First-principles data

* Ti3MoGa (C2/m): DFT (r2SCAN) average Bader volume of Ti 12.5 Å^3, average Bader volume of Mo 22.1 Å^3, average Bader volume of Ga 20.8 Å^3
* amorphous Ti41Sr31Zr28 oxide: DFT (r2SCAN) (remark: a learned potential made the glass) zero-frequency dielectric constant 19.390
* P4/nmm Ta2Se(001) on Pmn21 AgCd2GaS4(100): r2SCAN+rVV10 with HSE06 band edges (remark: this method failed a lab check: a barrier's change between two metals on one substrate) ΦBn -0.02 eV, ΦBp 2.24 eV
* B3GaN4 (P3m1): GFN1-xTB (tight binding) calculated bandgap 0.93 eV
* Sr2SeF2 (I4/mmm): DFT (r2SCAN) 4p orbital population per Se atom (occupied states) 5.4, centroid of the occupied Se 4p PDOS (E_VBM = 0) -1.15 eV, 2p orbital population per F atom (occupied states) 5.8, centroid of the occupied F 2p PDOS (E_VBM = 0) -5.20 eV
* hexagonal ZnTe (P63mc): r2SCAN + SOC conductivity-to-relaxation-time ratio (undoped, a direction, 900 K) 0.00016 ×10¹⁸ per Ω m s, σc/τ (undoped, 900 K) 0.00012 ×10¹⁸ per Ω m s
* CaEuBi (I4/mmm): r2SCAN+rVV10 size of the spin moment per europium atom with spin-orbit interaction included 6.95 Bohr magnetons
* LuScNb2O8 (Cm), lattice parameters set to LuAlNb2O8 values: MACE-MPA-0 (machine-learned potential) lowest optical phonon frequency at Γ (imaginary shown as negative) 69.30 cm^-1
* CrAs(10-11) surface (P63/mmc), As-terminated, with Cr beneath: DFT (r2SCAN) work function Φ 5.08 eV
* CsPmSiO4 (P21/m): r2SCAN shifted to the HSE06 gap RI (λ = 589 nm, ⊥ ab plane) 1.72, refractive index nb at 589 nm 1.72, refractive index at 589 nm for light polarized along a 1.75
* SrMgPt2Ga4 (Amm2): DFT (r2SCAN) average Bader volume of Sr 16.8 Å^3, average Bader volume of Mg 7.2 Å^3, average Bader volume of Pt 26.8 Å^3, average Bader volume of Ga 18.4 Å^3
* HgInTeI (P3m1), +1.6% (0001) biaxial strain: DFT (LDA) effective mass of electrons 0.15 m_0
* MnRu2Te (Fm-3m): DFT (r2SCAN) site magnetic moment (max.) 3.89 Bohr magnetons, saturation magnetization 0.94 T, magnitude of the spin polarization at the Fermi level 89 %, ferromagnetic stabilization energy relative to the lowest competing magnetic order 176 meV per magnetic atom
* CaYAgSe3 (Cmcm): hybrid DFT (HSE06) calculated minimum direct band gap 2.37 eV, calculated energy gap including spin-orbit interaction 2.05 eV
* MgGa2GeN4 (I-42m), Si at the Ga position (Si_Ga): hybrid DFT (HSE06) E(+/0) - E_VBM 3.39 eV, E_CBM - E(+/0) 0.03 eV
* CaNbSbO6 (P-31c), 600 K: DFT (r2SCAN) grain-interior phonon thermal conductivity parallel to a at 100 nm grain size 3.1 W m⁻¹ K⁻¹, phonon thermal conductivity in the b direction inside one 100 nm grain 3.1 W m⁻¹ K⁻¹, lattice thermal conductivity along the c axis within a single 100 nm grain 1.6 W m⁻¹ K⁻¹
* Li2PaUO6 (R-3): DFT (r2SCAN) 5f orbital population per U atom (occupied states) 2.6, centroid of the occupied U 5f PDOS (E_VBM = 0) -2.06 eV, 2p orbital population per O atom (occupied states) 4.7, centroid of the occupied O 2p PDOS (E_VBM = 0) -3.66 eV
* Ba(BF4)F (Pmn21), free carriers (electrons): r2SCAN + SOC thermoelectric power at 300 K and a carrier density of 1e+18 cm⁻³ -428 μV K⁻¹, thermoelectric power at 300 K and a carrier density of 1e+19 cm⁻³ -235 μV K⁻¹, thermoelectric power at 300 K and a carrier density of 1e+20 cm⁻³ -81 μV K⁻¹, thermoelectric power at 300 K and a carrier density of 1e+21 cm⁻³ -37 μV K⁻¹
* Ni4SiB (P4/nbm): DFT (r2SCAN) formation energy -0.32 eV atom⁻¹
* Sr5Ga2F16 (Ccce): DFT (r2SCAN) ΔE(VB1–VB2) 0.00 eV
* Sb4Te3S3 (R3m): AMSET without the carriers' screening of phonons (r2SCAN's bands fitted to HSE06's, with spin-orbit coupling) Fröhlich scattering fraction for holes in the impurity-free crystal at 600 K 91 %, AMSET peak σS² along the most favorable axis divided by σS² along the least favorable axis at equal p-type doping and 600 K 15.1, p-type PF_max (AMSET, best axis, 600 K) 9.8 μW/(cm K²), σ (p = 10¹⁹ cm⁻³, 600 K, AMSET) 41 S/cm, AMSET carrier mobility at a p-type doping level of 10¹⁹ cm⁻³ and T = 600 K 20 cm²/Vs
* KFe3F9 (Amm2): r2SCAN+U energy above the ground-state hull 19 meV atom⁻¹, D_calc 3.24 g/cc
* Ti3Ta3C4 (P3m1): DFT-PBEsol formation energy -0.63 eV atom⁻¹
* CdZn3Se4 (Pm), on the lattice of MgZn3Se4: DSH calculated direct band gap 2.691 eV; vs experiment: CdZn3Se4 (alloy, F-43m): band gap 2.46 eV (film, 15 K, photoluminescence)